Calculations on SnInSb₂ [R3̄m] with LAK yield a Fermi velocity averaged over the Fermi surface of 9.280 10⁵ m/s.

With HSE06 hybrid DFT, we obtain for AuPd₄Fe [Pmmm] a density of states within about 0.4 eV of the Fermi energy of 0.429 states/eV per atom, a spin polarisation in the vicinity of the Fermi level of -40.09 % and a highest spin moment of any atom of 3.744 μ_B.

Calculations on TaZr₃Te₈ [R3̄m] with r2SCAN+rVV10 yield a Vzz(Zr) of -5.30 ×10²¹ V/m², an asymmetry parameter η of the Zr EFG tensor of 0.39, a Zr quadrupolar coupling magnitude of 22.6 MHz, a Zr NQR frequency ν_NQR (highest line) of 6.58 MHz, a Vzz(Ta) of -15.2 ×10²¹ V/m² and an asymmetry parameter η of the Ta EFG tensor of 0.00.

With r2SCAN+rVV10, we obtain for NpCrK₂Se₄ [P2/m] a formation energy of -1.40 eV/atom.

With DFT (PBEsol), we obtain for ordered PbSe₀.₈Te₀.₂ [R3̄m] (at 2 GPa) a calculated energy gap of 0.15 eV.

Calculations on AlAuS₂ [Pccm] with mTASK yield an electron band mass of 0.36 m0.

With r2SCAN+rVV10, we obtain for C2H10N2O8P2Zn2 [C2/c] a ΔE_hull of 47 meV/atom, an energy of cohesion of 4.35 eV/atom and a theoretical density of 2.71 g/cm³.

With r2SCAN meta-GGA, we obtain for In₃Ag₂Y₃ [P6̄2m] an imaginary part of the dielectric constant due to interband transitions at 0.5 eV of 42, an imaginary part of the dielectric constant due to interband transitions at 0.75 eV of 24, an imaginary part of the dielectric constant due to interband transitions at 1 eV of 37, an imaginary part of the dielectric constant due to interband transitions at 1.25 eV of 35, an imaginary part of the dielectric constant due to interband transitions at 1.5 eV of 27 and an imaginary part of the dielectric constant due to interband transitions at 2 eV of 13.

Calculations on TaNiO₄ [P2/c] (at 300 K) with r2SCAN+U yield a phononic part of the thermal conductivity of 7.8 W/m-K, a κ_lat without phonon-isotope scattering of 7.8 W/m-K, a κ_lat (grain size 100 nm) of 5.3 W/m-K, a phonon thermal diffusivity of 2.6 mm²/s, a CV of 3.00 MJ/(m³ K) and a heat-capacity-weighted anharmonic linewidth-to-frequency ratio in percent of 1.8.

With vdW-DF-cx, we obtain for SnHf₈Te₇Se₃₂ [C2/m] a total magnetic moment per atom of 0.00 μ_B/atom.

Calculations on Ti₂Mg₃Lu₂GeO₁₂ [I4₁/acd] with r2SCAN meta-GGA yield a calculated energy gap of 4.31 eV.

With r2SCAN+rVV10, we obtain for P₄O₆S₄ [I4̄c2] a Vzz(P) of -8.69 ×10²¹ V/m², an asymmetry parameter η of the P EFG tensor of 0.03, a Vzz(S) of 17.9 ×10²¹ V/m², an asymmetry parameter η of the S EFG tensor of 0.04, a S quadrupolar coupling magnitude of 30.1 MHz and a S NQR frequency ν_NQR (highest line) of 15.0 MHz.

Calculations on Ca₁₂As₆N [R3̄] with r2SCAN+rVV10 yield a ΔE_hull of 111 meV/atom, an energy of cohesion of 3.79 eV/atom and a theoretical density of 2.93 g/cm³.

With GFN1-xTB (tight binding), we obtain for CoSi [Pnma] (+1.2% biaxial strain in the (001) plane) (remark: doubtful: it relaxed to a cell whose proportions differ from the given one's by over 8%; without LO-TO splitting) a highest-frequency Γ mode without LO–TO splitting of 404 cm⁻¹. In the lab, unstrained CoSi (B20 cubic, P213) shows a highest zone-centre phonon of 423.4 cm⁻¹ (single crystal, 40 K, inelastic neutron scattering).

Calculations on MgP₃O₉ [Cc] with r2SCAN meta-GGA yield a calculated energy gap of 0.50 eV.

Calculations on holes in Ba3SnO [Imma] with r2SCAN+SOC (remark: The undoped crystal's own electrons and holes change the coefficient by 10 μV/K or more up to 10¹⁹ per cm³ at 300 K, up to 10²⁰ at 600 K and up to 10²⁰ at 900 K, and the second set's often at heavier doping and lower temperature too. Those values hang on the gap, and on giving electrons and holes the same relaxation time. r2SCAN can close a real gap) yield a peak thermoelectric power factor per relaxation time at 300 K of 5.3 ×10¹⁰ W/(m K² s), a peak thermoelectric power factor per relaxation time at 600 K of 19 ×10¹⁰ W/(m K² s) and a peak thermoelectric power factor per relaxation time at 900 K of 39 ×10¹⁰ W/(m K² s).

With r2SCAN meta-GGA, we obtain for Sm2Mn3Cu9P7 [P-6] a D(EF) of 0.087 per eV per atom.

Calculations on Y₂MoO₁₂Se₃ [P1̄] with r2SCAN meta-GGA yield an electron density-of-states effective mass of 9.6 m0, a conduction-band effective DOS at 300 K of 7.4e+20 cm⁻³, an energy separation between the two lowest conduction bands of 0.03 eV, a mh* of 5.8 m0, a mdh* of 6.2 m0 and a 300 K effective density of valence-band states NV of 3.9e+20 cm⁻³.

Calculations on a Li substitutional on Be in BeZn₃Se₄ [P4̄3m] with r2SCAN with HSE06 band edges (remark: further charges may be stable) yield a transition level ε(0/-1) measured from the VBM of 0.17 eV and a transition level ε(0/-1) measured down from the CBM of 2.81 eV.

With r2SCAN+rVV10, we obtain for Cs4Ho3ErSe8 [R-3m] an electron band mass of 0.45 m0.

Calculations on the NbC (100)/single-layer WSSe (S side down) contact with r2SCAN+rVV10 yield an unrelaxed interfacial cleavage energy of 0.665 J/m², a vertical distance between the monolayer and the surface of 2.984 Å, a work function Φ of the contact of 3.741 eV and a ΔE_vac on adding the sheet of -0.191 eV.

Calculations on Ag2MgGeS4 [I-4] with r2SCAN+rVV10 yield a V/N of 22.1 Å^3/atom.

Calculations on ordered Hf₀.₅Ti₂.₅N₂ [C2/m] with r2SCAN meta-GGA yield a bulk elastic modulus of 216 GPa.

With HSE06 hybrid DFT, we obtain for the (0001) facet of CrSrTeO₆ [P312] (top layer half a plane of Sr, then 3 O, from the bulk band edges) a surface electron affinity χ of 2.15 eV.